DFT results

ScGa2AlN4 (space group I-4)
functional: DFT (PBEsol)
remark: without LO-TO splitting
highest-frequency Γ mode without LO–TO splitting: 659 cm⁻¹

Bi(SO3)F (space group P21/m, #11)
functional: r2SCAN meta-GGA
remark: without LO-TO splitting
highest-frequency Γ mode without LO–TO splitting: 964 cm⁻¹

Y4O (space group Pm-3m, #221)
functional: r2SCAN meta-GGA
remark: without LO-TO splitting
highest-frequency Γ mode without LO–TO splitting: 245 cm⁻¹

BaHfAs2 (space group R-3m, #166)
functional: SevenNet-0 (machine-learned potential)
remark: without LO-TO splitting
highest-frequency Γ mode without LO–TO splitting: 180 cm⁻¹

germanium oxide (GeO2) (space group Ima2, #46)
functional: r2SCAN meta-GGA
remark: without LO-TO splitting
highest-frequency Γ mode without LO–TO splitting: 1002 cm⁻¹
observed: GeO2 (rutile, P42/mnm): highest zone-centre phonon = 870 cm⁻¹ (B2g Raman)

Sc4SnO8 (space group C2/m, #12), on the lattice of Ga4SnO8
functional: r2SCAN meta-GGA
remark: without LO-TO splitting
highest-frequency Γ mode without LO–TO splitting: 773 cm⁻¹

CaIrO3-type aluminium oxide
functional: r²SCAN0
remark: without LO-TO splitting
highest-frequency Γ mode without LO–TO splitting: 811 cm⁻¹
observed: Al2O3 (corundum, R-3c): highest zone-centre phonon = 751 cm⁻¹ (ceramic, Raman backscattering)

ε-Au3In
functional: PET-MAD-S 1.6 (machine-learned potential)
remark: without LO-TO splitting
highest-frequency Γ mode without LO–TO splitting: 140 cm⁻¹